At the r2SCAN meta-GGA level, Fe2GaSi (Pm-3m) shows an average Bader volume of Fe of 11.2 Å3, an average Bader volume of Ga of 10.8 Å3 and an average Bader volume of Si of 10.3 Å3.
According to r2SCAN+D3(BJ), PtPdSe<sub>4</sub> (C2/m) has a cell volume per atom of 22 Å³ per atom.
According to v2-sregTM, the CaMgBi (100) surface (I4/mmm) (slab thickness = 9.0 Å) has a calculated VBM–CBM gap of 0.0 eV.
According to r2SCAN meta-GGA, Zr<sub>6</sub>Rh<sub>5</sub>Pt (Immm) has a cell volume per atom of 18 Å³ per atom.
According to r2SCAN+U, MnHfF<sub>6</sub> (R-3) has an E above hull of 0.0 meV per atom, a volumetric mass density of 4.45 g cm⁻³ and a formation energy per atom including spin-orbit coupling of -3.665 eV atom⁻¹. As measured, MnHfF6 (Fm-3m) has a density of 4.25 g/cm³ (X-ray density, X-ray powder diffraction).
According to r2SCAN+rVV10, CsEr<sub>6</sub>CI<sub>12</sub> (R-3) (for T = 300 K) has a κ<sub>ph</sub> of 0.53 W m⁻¹ K⁻¹, an isotopically pure κ<sub>ph</sub> of 0.53 W m⁻¹ K⁻¹, a phonon thermal conductivity for a grain size of 100 nm of 0.43 W m⁻¹ K⁻¹, a lattice thermal diffusivity of 0.47 mm²/s, a C<sub>V</sub> per unit volume of 1.14 MJ/(m³ K) and an anharmonic phonon linewidth as a percentage of phonon frequency (weighted by heat capacity) of 2.8.
According to DFT (PBEsol), K<sub>2</sub>WO<sub>4</sub> (Fd-3m) (remark: without LO-TO splitting) has a maximum zone-center phonon frequency (no LO-TO splitting) of 919 cm-1. Experiment gives K2WO4 (C2/m) a highest zone-centre phonon of 927 cm⁻¹ (powder, Raman spectroscopy).
According to r2SCAN meta-GGA, RaLaAlO<sub>4</sub> (P2<sub>1</sub>2<sub>1</sub>2<sub>1</sub>) has an average Bader volume of Ra of 25.6 Å3, an average Bader volume of La of 18.2 Å3, an average Bader volume of Al of 3.5 Å3 and an average Bader volume of O of 15.1 Å3.